Simulation summary

GGA-PBE predicts that D019 Fe3Ge has a site magnetic moment (max.) of 2.19 μB, a saturation magnetisation μ_0M_s of 1.55 T, an abs((N_↑ − N_↓)/(N_↑ + N_↓)) at EF of 24 % and an energy of the lowest non-ferromagnetic order relative to the ferromagnetic state of 69 meV per magnetic atom. Measurements on Fe3Ge (P63/mmc) find an ordered moment of 2 μB (hexagonal kagome, Mn3Sn type, for Fe) and a saturation moment per atom of 1.5 μB (hexagonal). r2SCAN meta-GGA predicts that Ce6GdTh in I4mm has a site magnetic moment (max.) of 7.40 μB, a saturation magnetisation μ_0M_s of 0.37 T and an abs((N_↑ − N_↓)/(N_↑ + N_↓)) at EF of 3 %. r2SCAN+U+rVV10 gives VO in Pmmn a site magnetic moment (max.) of 2.15 μB, a saturation magnetisation μ_0M_s of 0.00 T and an energy of the lowest non-ferromagnetic order relative to the ferromagnetic state of -347 meV per magnetic atom. r2SCAN+rVV10 predicts that tetragonal Mn2Sb in P4/nmm (remark: the magnetic order is undecided) has a site magnetic moment (max.) of 4.19 μB, a saturation magnetisation μ_0M_s of 0.20 T, an abs((N_↑ − N_↓)/(N_↑ + N_↓)) at EF of 54 % and an energy of the lowest non-ferromagnetic order relative to the ferromagnetic state of -67 meV per magnetic atom. Experimentally, Mn2Sb (P4/nmm) has an ordered moment of 2.1 μB (Cu2Sb type, for Mn, Mn1 site, antiparallel to Mn2) and a saturation magnetisation of 0.29 T (293 K). GGA-PBE predicts that CsFe2Cl7 in P21 has a site magnetic moment (max.) of 3.57 μB, a saturation magnetisation μ_0M_s of 0.00 T and an energy of the lowest non-ferromagnetic order relative to the ferromagnetic state of -57 meV per magnetic atom. r2SCAN+U predicts that FeVO4 in P-43m has a site magnetic moment (max.) of 3.81 μB, a saturation magnetisation μ_0M_s of 0.00 T and an energy of the lowest non-ferromagnetic order relative to the ferromagnetic state of -19.2 meV per magnetic atom. When FeVO4 (P-1) is measured, the ordered moment is 4.51 μB (for Fe, the largest of three sites, along the ellipse's major axis, at 2 K, by neutron diffraction). r2SCAN+rVV10 predicts that Ni3UO6 in R-3 has a site magnetic moment (max.) of 1.59 μB, a saturation magnetisation μ_0M_s of 0.21 T and an energy of the lowest non-ferromagnetic order relative to the ferromagnetic state of -13.9 meV per magnetic atom. r2SCAN meta-GGA gives Co3V3O8 in Imm2 a site magnetic moment (max.) of 2.53 μB, a saturation magnetisation μ_0M_s of 0.32 T, an abs((N_↑ − N_↓)/(N_↑ + N_↓)) at EF of 100 % and an energy of the lowest non-ferromagnetic order relative to the ferromagnetic state of -61 meV per magnetic atom. r2SCAN meta-GGA predicts that Co18In in R-3 has a site magnetic moment (max.) of 1.95 μB, a saturation magnetisation μ_0M_s of 1.76 T, an abs((N_↑ − N_↓)/(N_↑ + N_↓)) at EF of 57 % and an energy of the lowest non-ferromagnetic order relative to the ferromagnetic state of 213 meV per magnetic atom. r2SCAN+U predicts that Sr2NiIrO6 in I4/m has a site magnetic moment (max.) of 1.71 μB, a saturation magnetisation μ_0M_s of 0.00 T and an energy of the lowest non-ferromagnetic order relative to the ferromagnetic state of -9 meV per magnetic atom. r2SCAN meta-GGA predicts that KCu2Mo2Cl9 in R32 has a site magnetic moment (max.) of 1.74 μB and a saturation magnetisation μ_0M_s of 0.00 T. r2SCAN meta-GGA predicts that LiTh2Co3 in P63/mmc has a site magnetic moment (max.) of 1.60 μB, a saturation magnetisation μ_0M_s of 0.00 T, an abs((N_↑ − N_↓)/(N_↑ + N_↓)) at EF of 0.0 % and an energy of the lowest non-ferromagnetic order relative to the ferromagnetic state of -7 meV per magnetic atom. r2SCAN meta-GGA gives orthorhombic MnAl6 a site magnetic moment (max.) of 1.63 μB, a saturation magnetisation μ_0M_s of 0.00 T, an abs((N_↑ − N_↓)/(N_↑ + N_↓)) at EF of 0.0 % and an energy of the lowest non-ferromagnetic order relative to the ferromagnetic state of -39 meV per magnetic atom. r2SCAN meta-GGA predicts that Na6Mn5Te8 in Cm (remark: the magnetic order is undecided) has a site magnetic moment (max.) of 4.39 μB, a saturation magnetisation μ_0M_s of 0.10 T and an energy of the lowest non-ferromagnetic order relative to the ferromagnetic state of -117 meV per magnetic atom. r2SCAN meta-GGA gives YbAcBe2Si2 in P63/mmc a site magnetic moment (max.) of 0.36 μB, a saturation magnetisation μ_0M_s of 0.00 T, an abs((N_↑ − N_↓)/(N_↑ + N_↓)) at EF of 0.0 % and an energy of the lowest non-ferromagnetic order relative to the ferromagnetic state of -9 meV per magnetic atom. r2SCAN meta-GGA gives LuNi2B2 in I4/mmm a site magnetic moment (max.) of 0.14 μB, a saturation magnetisation μ_0M_s of 0.07 T, an abs((N_↑ − N_↓)/(N_↑ + N_↓)) at EF of 19 % and an energy of the lowest non-ferromagnetic order relative to the ferromagnetic state of 1 meV per magnetic atom. r2SCAN+U predicts that K3Mn2Cl7 in I4/mmm has a site magnetic moment (max.) of 4.43 μB, a saturation magnetisation μ_0M_s of 0.00 T and an energy of the lowest non-ferromagnetic order relative to the ferromagnetic state of -37 meV per magnetic atom. r2SCAN+rVV10 predicts that BaNi2V2O8 in R-3 has a site magnetic moment (max.) of 1.59 μB, a saturation magnetisation μ_0M_s of 0.00 T and an energy of the lowest non-ferromagnetic order relative to the ferromagnetic state of -46 meV per magnetic atom. In experiments on BaNi2V2O8 (R-3), the ordered moment is 1.55 μB (for Ni, at 8 K, by neutron diffraction, on a powder). r2SCAN meta-GGA gives Sr2FeO4 in I4/mmm (remark: the magnetic order is undecided) a site magnetic moment (max.) of 3.12 μB, a saturation magnetisation μ_0M_s of 0.49 T, an abs((N_↑ − N_↓)/(N_↑ + N_↓)) at EF of 36 % and an energy of the lowest non-ferromagnetic order relative to the ferromagnetic state of 2 meV per magnetic atom. In the lab, Sr2FeO4 (I4/mmm) shows an ordered moment of 3.5 μB (for Fe, the largest in a cycloid that falls to 1.9 μB, at 1.8 K, by neutron diffraction, on a powder). r2SCAN meta-GGA predicts that La4CdPb in P-6m2 has a site magnetic moment (max.) of 0.32 μB, a saturation magnetisation μ_0M_s of 0.11 T, an abs((N_↑ − N_↓)/(N_↑ + N_↓)) at EF of 53 % and an energy of the lowest non-ferromagnetic order relative to the ferromagnetic state of 14 meV per magnetic atom. r2SCAN meta-GGA gives FePd10Al in P3m1 a site magnetic moment (max.) of 3.57 μB, a saturation magnetisation μ_0M_s of 0.37 T, an abs((N_↑ − N_↓)/(N_↑ + N_↓)) at EF of 44 % and an energy of the lowest non-ferromagnetic order relative to the ferromagnetic state of 54 meV per magnetic atom. HSE06 hybrid DFT gives FeVF6 in R-3 a site magnetic moment (max.) of 4.13 μB and a saturation magnetisation μ_0M_s of 0.32 T. r2SCAN+U predicts that V2ReO6 in P42/mnm has a site magnetic moment (max.) of 1.38 μB, a saturation magnetisation μ_0M_s of 0.62 T, an abs((N_↑ − N_↓)/(N_↑ + N_↓)) at EF of 100 % and an energy of the lowest non-ferromagnetic order relative to the ferromagnetic state of 29 meV per magnetic atom. r2SCAN meta-GGA gives Co6Ga2Se7S2 in F222 a site magnetic moment (max.) of 2.24 μB, a saturation magnetisation μ_0M_s of 0.00 T and an energy of the lowest non-ferromagnetic order relative to the ferromagnetic state of -169 meV per magnetic atom.